First-principles data

hexagonal BN(0001) covered by rhombohedral KPrS2(10-14); r2SCAN+rVV10 with HSE06 band edges (remark: 4f levels left out); valence offset (film less substrate) 1.42 eV; conduction offset (film less substrate) -1.02 eV
rubidium calcium fluoride (RbCaF3) in Pm-3m; RPBE; formation energy -3.35 eV/atom
orthorhombic YGe(001)/cubic TiC(100) stack; r2SCAN+rVV10; work of separation 1.90 J/m²; shortest distance across 1.94 Å; contact potential -1.35 eV
Sr3AsN in P21/m; r2SCAN+rVV10; electrons per atom (filled shells, As 4s) 1.8; band centre from the valence band top (filled shells, As 4s) -9.18 eV; electrons per atom (filled shells, As 4p) 4.9; band centre from the valence band top (filled shells, As 4p) -1.14 eV; electrons per atom (filled shells, N 2p) 4.8; band centre from the valence band top (filled shells, N 2p) -0.60 eV
ordered In0.875Al0.125As in F-43m, interstitial Fe (Fe_i); r2SCAN+rVV10, against HSE06's band edges; defect's deepest level, from the nearer band edge 0.22 eV
Nb2AlC MAX phase in P63/mmc; DFT-r2SCAN; shear modulus 120 GPa; Young's modulus 296 GPa; vs expt.: shear modulus = 117 GPa, Young's modulus = 286 GPa (polycrystal, ultrasonic speeds of sound)
intermetallic CaMg2Sn3 in Cmmm; DFT-r2SCAN; nearest neighbours (Mg–Sn) 3.13 Å; nearest neighbours (Ca–Sn) 3.24 Å
GeMg6O8 in Fm-3m, native Ge interstitial (Ge_i); r2SCAN with HSE06 band edges (remark: further charges may be stable); zero phonon line (hole capture at charge 0) 5.12 eV; relaxation energy (hole capture at charge 0) 1.36 eV; mean phonon energy (hole capture at charge 0) 61 meV; lower bound on the Huang Rhys factor (hole capture at charge 0) 22.3; emission peak if radiative (hole capture at charge 0) 3.76 eV